First-principles data

Compound, Space group, Theory, Result, lab value
CsNaGa2H8, R-3, r2SCAN's bands fitted to HSE06's (with spin-orbit coupling), "HSE06 band gap of the underlying bands, including spin–orbit coupling 6.22 eV", -
ZrPtZn2, Cmcm, r2SCAN meta-GGA, unscreened free-carrier plasma energy ħω_p 4.06 eV; minimum unscreened plasma energy over polarizations 3.72 eV; lowest plasmon energy 14.86 eV; −ε′/ε″ (633 nm) 0.08; solar-weighted absorptance of an optically thick sample 39 %; daylight transmission at 10 nm thickness 23 %, -
C12H14Cl6N2Pu, P-1, r2SCAN+rVV10, saturation magnetisation μ_0M_s 0.10 T, -
Y2Ru2Al, Immm, r2SCAN meta-GGA, phonon cutoff frequency 322 cm-1; first moment of the normalized phonon density of states 150 cm-1; equivalent Debye temperature for the first phonon frequency moment 287 K; widest phononic band gap 45 cm-1; ZPE 27.8 meV/atom; gravimetric heat capacity at constant volume (298 K) 0.291 kJ/(kg K), -
Ta2V3Ge, R-3m, r2SCAN meta-GGA, magnetic moment 0.00 μ_B/atom, -
K9Y3Si12O32F2, P-1, r2SCAN meta-GGA, modulus of elasticity in shear 34.2 GPa; elastic modulus 86.0 GPa; Poisson's ratio 0.26; crystal density 2.86 g/cm3; bulk modulus (K) 58.0 GPa; Ranganathan–Ostoja-Starzewski anisotropy index 0.42, -
La2Mn2C3, C2/m, r2SCAN meta-GGA, ħω_p 2.65 eV; root mean square (RMS) electron velocity on the Fermi surface 2.96 ×10⁵ m/s; ρλ 21.5 ×10⁻¹⁶ Ω m²; min. plasma freq. 2.00 eV; maximum plasma frequency 3.59 eV; ρλ along the most favorable axis 12.2 ×10⁻¹⁶ Ω m², -
UCu2Si2, P4/nmm, HSE06 hybrid DFT, magnetic moment 0.44 μ_B/atom, "UCu2Si2 (I4/mmm): saturation moment per atom 0.31 μB (single crystal, 4.2 K, magnetisation)"